Compound; Space group; System; lab value; Theory; Result
2H-molybdenum disulfide; -; interstitial C atom, in the growth that favours it most; -; r2SCAN+rVV10 with HSE06 band edges; "formation energy with Fermi level at valence band top (charge +2) 4.40 eV; formation energy with Fermi level at valence band top (charge +1) 4.01 eV; formation energy with Fermi level at valence band top (charge 0) 3.70 eV; formation energy with Fermi level at valence band top (charge -1) 4.38 eV; formation energy with Fermi level at valence band top (charge -2) 5.48 eV"
potassium hydride (KH); Fm3̄m; -; volume 23.15 Å³/atom (diffraction); optB88-vdW; volume 22.0 Å³/atom